First-principles data

crystal & space group & case & functional & remark & result & expt. \\
\hline
C16H8F6O6S2 & P-1 & - & r2SCAN+rVV10 & - & closest C–H contact distance 1.08 Å; closest C–F contact distance 1.33 Å; closest C–C contact distance 1.36 Å; closest C–O contact distance 1.42 Å; closest O–S contact distance 1.42 Å & - \\
MnCa3Sr4O8 & R-3m & - & r2SCAN+U & - & closest Mn–O contact distance 2.39 Å; closest Ca–O contact distance 2.42 Å; closest Sr–O contact distance 2.52 Å & - \\
A-type La2O3 & - & +1.2% shear deformation between [0001] and [11-20] & evGW0@r2SCAN & - & computed band gap Eg 5.71 eV & unstrained La2O3 (P-3m1): band gap 5.7 eV \\
Cs2CdS2 & Ibam & - & DFT (LDA) & - & lowest zone-centre optic mode frequency (negative when imaginary) 44.51 1/cm & - \\
hexagonal Hf5Ge3(10-10) grown on tetragonal Pb2ZrTiO6(100) [perovskite (110)] & - & - & r2SCAN+rVV10 & this method failed a lab check: work of separation & ideal work of separation 3.47 J/m2 & - \\
Tl2SrMnCl6 & R-3 & - & r2SCAN+U+rVV10 & - & absolute value of the spin moment μS at the Mn site (SOC included) 4.49 μ_B & - \\
rorisite (CaClF) & - & T = 600 K & DFT-r2SCAN & - & median velocity of phonons carrying heat along the best-conducting direction 2.2 km s⁻¹; median relaxation time τ of the heat carriers in the direction of maximum thermal conductivity 0.74 ps & - \\
ZnMgO2 & R3m & biaxially strained by +1.2% in the (10-10) plane & MACE-MPA-0+D3(BJ) (machine-learned potential) & - & volume 12.1 Å^3/atom & - \\
CoLu & Pm-3m & - & DFT-HSE06 & doubtful: a missing or small moment may come from starting with too little spin, or none & maximum site-projected spin moment 0.001 μ_B & - \\
AgSe2 & Pnnm & - & DFT-r2SCAN & - & % change in a per 1% change in cell volume 0.20; per cent change in b-axis length for a unit-cell volume change of 1 per cent 0.30; Δc/c0 in percent at a ΔV/V0 of 1% 0.50 & - \\
ThTeO5 & C2/c & - & DFT-HSE06 & - & computed band gap Eg 3.86 eV & - \\
antiperovskite SnCa3O & - & - & r2SCAN+rVV10 & - & density 3.83 g/cm3; formation energy with respect to competing phases -68 meV atom⁻¹; E_coh per atom 4.44 eV atom⁻¹ & - \\
Sn3PtPdRhLa3 & P-6 & - & DFT-r2SCAN & - & intensity reflection coefficient at 450 nm 46 %; intensity reflection coefficient at 550 nm 49 %; intensity reflection coefficient at 633 nm 52 %; intensity reflection coefficient at 650 nm 54 % & - \\
SnAg6Mg2 & C2/m & - & DFT-r2SCAN & - & density of states at the Fermi level 0.25 per eV per atom & - \\
B11 AgTi & - & - & DFT-r2SCAN & - & heat of formation -0.06 eV atom⁻¹ & formation enthalpy -3.199 kJ/mol (powder, direct synthesis calorimetry) \\
BiNaTeS & R3m & - & r2SCAN+rVV10 & - & energy above hull (E_hull) 20 meV atom⁻¹; E_coh per atom 3.06 eV atom⁻¹; density 5.87 g/cm3; energy of formation including the spin-orbit interaction -0.675 eV atom⁻¹ & - \\
Cd16Hg8Mg7SrSe32 & P-42m & - & HSEsol & - & heat of formation -0.80 eV atom⁻¹ & - \\
zinc-blende SiGe & - & B_Ge–Vac_Ge pair, atomically ordered alloy & DFT-HSE06 & B_Ge–v_Ge(-1) can rearrange into a lower defect; another spin is within 0.1 eV & net spin moment at charge -1 0 μ_B & - \\
WSTe/PtSe2 van der Waals heterostructure & - & - & r2SCAN+rVV10 with HSE06 band edges & - & conduction-band offset (WSTe minus PtSe2) 0.952 eV & - \\
A15 BiNb3 & - & (110) surface, Bi-terminated, with Nb beneath & DFT-r2SCAN & - & work function 4.25 eV & - \\
CaBi15Ti12O48 & P1 & - & DFT-r2SCAN & - & valence-band effective DOS at 300 K 1.1e+20 per cm³; valence-band separation Ev1 − Ev2 within the VBM spin channel 0.03 eV; E_VBM − E_VBM(opposite spin) 0.03 eV & - \\
Ba2Si5N8 & Pmn21 & - & DFT-r2SCAN & - & ⟨q_Bader⟩(Ba) 1.47 e; ⟨q_Bader⟩(Si) 3.17 e; ⟨q_Bader⟩(N) -2.35 e & - \\
CuRaO2 & Cmcm & - & r2SCAN+U & - & heat of formation -1.80 eV atom⁻¹ & - \\
RbNaYF5 & C2/c & - & r2SCAN + SOC & - & spin splitting ΔEVB 0.00 meV; valence-band linear Rashba/Dresselhaus spin-splitting coefficient 0.00 eV Å; conduction band spin-splitting energy 0.00 meV; conduction-band spin-splitting coefficient α 0.00 eV Å & - \\